{"compound": "Li4WO5", "space_group": "P-1", "method": "r2SCAN shifted to the HSE06 gap", "refractive index at long wavelengths": 2.00, "electronic permittivity": 4.00, "refractive index at 589 nm": 2.05, "birefringence at long wavelengths": 0.084, "birefringence at 589 nm": 0.097, "Abbe number": 29}
{"compound": "K2Se2S", "space_group": "Cmc21", "method": "r2SCAN+rVV10 shifted to the HSE06 gap", "refractive index at long wavelengths": 2.18, "electronic permittivity": 4.73, "refractive index at 589 nm": 2.54, "birefringence at long wavelengths": 0.569, "birefringence at 589 nm": 0.985, "onset of direct absorption at 1 per μm [eV]": 2.07}
{"compound": "Li4Dy3TmS8", "space_group": "R-3m", "method": "r2SCAN shifted to the HSE06 gap", "refractive index at long wavelengths": 2.33, "electronic permittivity": 5.42, "refractive index at 589 nm": 2.45, "birefringence at long wavelengths": 0.097, "birefringence at 589 nm": 0.119, "Abbe number": 15}
{"compound": "Rb3Bi3UTe8", "space_group": "R-3m", "method": "r2SCAN+rVV10 shifted to the HSE06 gap", "refractive index at long wavelengths": 2.80, "electronic permittivity": 7.82, "refractive index at 589 nm": 3.14, "birefringence at long wavelengths": 0.333, "birefringence at 589 nm": 0.522, "onset of direct absorption at 1 per μm [eV]": 2.59}
{"compound": "LiCe2ScS5", "space_group": "Cmc21", "method": "r2SCAN shifted to the HSE06 gap", "refractive index at long wavelengths": 2.57, "electronic permittivity": 6.61, "refractive index at 589 nm": 2.65, "birefringence at long wavelengths": 0.088, "birefringence at 589 nm": 0.195, "onset of direct absorption at 1 per μm [eV]": 1.61}
{"compound": "Na2PuBr2Cl4", "space_group": "C2/m", "method": "r2SCAN+rVV10 shifted to the HSE06 gap", "refractive index at long wavelengths": 1.82, "electronic permittivity": 3.31, "refractive index at 589 nm": 1.93, "birefringence at long wavelengths": 0.114, "birefringence at 589 nm": 0.196, "onset of direct absorption at 1 per μm [eV]": 2.20}
{"compound": "LiB2AsO6", "space_group": "R-3", "method": "r2SCAN shifted to the HSE06 gap", "refractive index at long wavelengths": 1.76, "electronic permittivity": 3.10, "refractive index at 589 nm": 1.78, "birefringence at long wavelengths": 0.107, "birefringence at 589 nm": 0.113, "Abbe number": 61}
{"compound": "Ho2CF2", "space_group": "P-3m1", "method": "r2SCAN shifted to the HSE06 gap", "refractive index at long wavelengths": 2.47, "electronic permittivity": 6.09, "refractive index at 589 nm": 3.09, "birefringence at long wavelengths": 0.247, "birefringence at 589 nm": 0.850, "onset of direct absorption at 1 per μm [eV]": 2.13}
{"compound": "CdAl2Br6Cl2", "space_group": "P-3", "method": "r2SCAN+rVV10 shifted to the HSE06 gap", "refractive index at long wavelengths": 1.78, "electronic permittivity": 3.18, "refractive index at 589 nm": 1.82, "birefringence at long wavelengths": 0.027, "birefringence at 589 nm": 0.030, "Abbe number": 29}
{"compound": "Rb3(SeO4)F", "space_group": "P-43m", "method": "r2SCAN shifted to the HSE06 gap", "refractive index at long wavelengths": 1.53, "electronic permittivity": 2.33, "refractive index at 589 nm": 1.54, "Abbe number": 63, "onset of direct absorption at 1 per μm [eV]": 6.54, "calculated onset above band gap [eV]": 0.52}
{"compound": "K2PuTiTe4", "space_group": "P2/m", "method": "r2SCAN+rVV10 shifted to the HSE06 gap", "refractive index at long wavelengths": 2.73, "electronic permittivity": 7.47, "refractive index at 589 nm": 2.84, "birefringence at long wavelengths": 0.575, "birefringence at 589 nm": 0.415, "onset of direct absorption at 1 per μm [eV]": 1.38}
{"compound": "Li4MgTeO6", "space_group": "C2", "method": "r2SCAN shifted to the HSE06 gap", "refractive index at long wavelengths": 1.75, "electronic permittivity": 3.06, "refractive index at 589 nm": 1.77, "birefringence at long wavelengths": 0.011, "birefringence at 589 nm": 0.011, "Abbe number": 53}
{"compound": "AuRhS2", "space_group": "C2/c", "method": "r2SCAN shifted to the HSE06 gap", "refractive index at long wavelengths": 3.70, "electronic permittivity": 13.7, "refractive index at 589 nm": 4.60, "birefringence at long wavelengths": 0.366, "birefringence at 589 nm": 0.945, "onset of direct absorption at 1 per μm [eV]": 1.23}
{"compound": "MnF2", "space_group": "Pa-3", "method": "r2SCAN+U shifted to the HSE06 gap", "refractive index at long wavelengths": 1.54, "electronic permittivity": 2.36, "refractive index at 589 nm": 1.55, "Abbe number": 68, "onset of direct absorption at 1 per μm [eV]": 5.87, "calculated onset above band gap [eV]": 1.20, "lab value": "MnF2 (P42/mnm): refractive index 1.4 (single crystal, at 6000 nm); MnF2 (rutile, P42/mnm): electronic permittivity 2.25 (single crystal, along c, infrared reflectivity)"}
{"compound": "Li3Mg5PbBi3", "space_group": "R3m", "method": "r2SCAN+rVV10 shifted to the HSE06 gap", "refractive index at long wavelengths": 3.49, "electronic permittivity": 12.2, "refractive index at 589 nm": 4.42, "birefringence at long wavelengths": 0.078, "birefringence at 589 nm": 0.029, "onset of direct absorption at 1 per μm [eV]": 1.02}
{"compound": "ZnPtTeO6", "space_group": "P-31c", "method": "r2SCAN shifted to the HSE06 gap", "refractive index at long wavelengths": 2.21, "electronic permittivity": 4.89, "refractive index at 589 nm": 2.28, "birefringence at long wavelengths": 0.212, "birefringence at 589 nm": 0.236, "Abbe number": 24}
{"compound": "AcIBrF", "space_group": "R3m", "method": "r2SCAN shifted to the HSE06 gap+SOC", "refractive index at long wavelengths": 1.92, "electronic permittivity": 3.70, "refractive index at 589 nm": 1.97, "birefringence at long wavelengths": 0.026, "birefringence at 589 nm": 0.028, "Abbe number": 28}
{"compound": "ZnSnO2", "space_group": "C2/m", "method": "r2SCAN shifted to the HSE06 gap", "refractive index at long wavelengths": 2.37, "electronic permittivity": 5.61, "refractive index at 589 nm": 2.60, "birefringence at long wavelengths": 0.113, "birefringence at 589 nm": 0.173, "onset of direct absorption at 1 per μm [eV]": 2.84}
{"compound": "CaBiCuS3", "space_group": "P21/m", "method": "r2SCAN shifted to the HSE06 gap", "refractive index at long wavelengths": 2.80, "electronic permittivity": 7.85, "refractive index at 589 nm": 3.08, "birefringence at long wavelengths": 0.100, "birefringence at 589 nm": 0.170, "onset of direct absorption at 1 per μm [eV]": 2.39}
{"compound": "CsNaVSe3", "space_group": "Cmcm", "method": "r2SCAN+rVV10 shifted to the HSE06 gap", "refractive index at long wavelengths": 2.57, "electronic permittivity": 6.58, "refractive index at 589 nm": 2.73, "birefringence at long wavelengths": 0.393, "birefringence at 589 nm": 0.494, "onset of direct absorption at 1 per μm [eV]": 1.52}
{"compound": "Li3Dy2ErS6", "space_group": "C2/m", "method": "r2SCAN shifted to the HSE06 gap", "refractive index at long wavelengths": 2.32, "electronic permittivity": 5.40, "refractive index at 589 nm": 2.44, "birefringence at long wavelengths": 0.096, "birefringence at 589 nm": 0.118, "Abbe number": 15}
{"compound": "Cs2MnICl6", "space_group": "I4/mmm", "method": "r2SCAN+U+rVV10 shifted to the HSE06 gap", "refractive index at long wavelengths": 2.22, "electronic permittivity": 4.95, "birefringence at long wavelengths": 0.207, "birefringence at 589 nm": 1.014, "onset of direct absorption at 1 per μm [eV]": 1.51, "calculated onset above band gap [eV]": 0.00}
{"compound": "alpha-As2Te3", "space_group": "C2/m", "method": "r2SCAN+rVV10 shifted to the HSE06 gap", "refractive index at long wavelengths": 5.39, "electronic permittivity": 29.1, "refractive index at 589 nm": 5.76, "birefringence at long wavelengths": 1.399, "birefringence at 589 nm": 1.186, "onset of direct absorption at 1 per μm [eV]": 0.90, "lab value": "As2Te3 (phase not stated): refractive index 3.8 (film, wavelength 1-8 um)"}
{"compound": "K4CrPu3S8", "space_group": "R-3m", "method": "r2SCAN+rVV10 shifted to the HSE06 gap", "refractive index at long wavelengths": 2.45, "electronic permittivity": 5.99, "refractive index at 589 nm": 2.56, "birefringence at long wavelengths": 0.462, "birefringence at 589 nm": 0.560, "onset of direct absorption at 1 per μm [eV]": 1.69}